First-principles data

At the SCAN level, Nb4AlC3 (P63/mmc) shows an aggregate shear modulus of 154 GPa, an E_iso of 376 GPa, an aggregate Poisson's ratio of 0.223, an elastic modulus C11 of 446 GPa, an elastic modulus C12 of 130 GPa and an elastic modulus C13 of 134 GPa. Measurements on Nb4AlC3 (P63/mmc) find a shear modulus of 127 GPa (413 MAX phase), a Young's modulus of 306 GPa (413 MAX phase) and a Poisson's ratio of 0.2 (413 MAX phase).

According to revTPSS, NbN (Fm3̄m) has an aggregate shear modulus of 136 GPa, an E_iso of 357 GPa, an aggregate Poisson's ratio of 0.317, an elastic modulus C11 of 732 GPa, an elastic modulus C12 of 120 GPa and an elastic modulus C13 of 120 GPa. In the lab, NbN (Fm-3m) shows a shear modulus of 165 GPa (Voigt average of elastic constants measured by neutron scattering), a Young's modulus of 360 GPa (cubic, 298 K), a Poisson's ratio of 0.26 (sound velocity), a C11 of 608 GPa (295 K, neutron scattering) and a C12 of 134 GPa (295 K, neutron scattering).

At the r2SCAN+D4 level, cubic SrCl₂ shows an aggregate shear modulus of 15.4 GPa, an E_iso of 40.8 GPa, an aggregate Poisson's ratio of 0.325, an elastic modulus C11 of 75.9 GPa, an elastic modulus C12 of 20.2 GPa and an elastic modulus C13 of 20.2 GPa. In the lab, SrCl2 (Fm-3m) shows a shear modulus of 14.41 GPa (fluorite, single crystal, 298 K, isotropic Hill average from single-crystal elastic constants, Brillouin scattering), a Poisson's ratio of 0.313 (fluorite, single crystal, 300 K, isotropic Hill average from single-crystal elastic constants, ultrasonic pulse), a C11 of 68 GPa (fluorite, single crystal, 300 K, ultrasonic) and a C12 of 16.4 GPa (195 K, ultrasonic pulse echo).

According to B3LYP, scheelite-type BaWO₄ has an aggregate shear modulus of 25.1 GPa, an E_iso of 65.5 GPa, an aggregate Poisson's ratio of 0.306, an elastic modulus C11 of 90.9 GPa, an elastic modulus C12 of 47.0 GPa and an elastic modulus C13 of 38.7 GPa.

At the vdW-DF2 level, SmAlO3 (Pnma) shows an aggregate shear modulus of 104 GPa, an E_iso of 260 GPa, an aggregate Poisson's ratio of 0.243, an elastic modulus C11 of 257 GPa, an elastic modulus C12 of 103 GPa and an elastic modulus C13 of 91.2 GPa. As measured, SmAlO3 (Pnma) has a shear modulus of 123 GPa (perovskite, isotropic aggregate value).

At the OFR2 level, antifluorite Mg₂Si shows an aggregate shear modulus of 49.7 GPa, an E_iso of 117 GPa, an aggregate Poisson's ratio of 0.173, an elastic modulus C11 of 126 GPa, an elastic modulus C12 of 25.8 GPa and an elastic modulus C13 of 25.8 GPa. In the lab, it shows a shear modulus of 47.6 GPa (Voigt average from measured stiffnesses), a Young's modulus of 120 GPa (antifluorite), a Poisson's ratio of 0.18, a C11 of 121 GPa and a C12 of 22 GPa (single crystal, 298 K, adiabatic).

At the optB86b-vdW level, L10 NbIr shows an aggregate shear modulus of 111 GPa, an E_iso of 293 GPa, an aggregate Poisson's ratio of 0.321, an elastic modulus C11 of 455 GPa, an elastic modulus C12 of 143 GPa and an elastic modulus C13 of 201 GPa. Measurements on NbIr (P4/mmm) find a Young's modulus of 268 GPa (L1_0).

According to PBE0, half-Heusler TiCoSb has an aggregate shear modulus of 89.0 GPa, an E_iso of 226 GPa, an aggregate Poisson's ratio of 0.272, an elastic modulus C11 of 308 GPa, an elastic modulus C12 of 93.9 GPa and an elastic modulus C13 of 93.9 GPa. Experiment gives TiCoSb (F-43m) a Young's modulus of 196 GPa (half-Heusler, polycrystal, spark plasma sintered, PEM).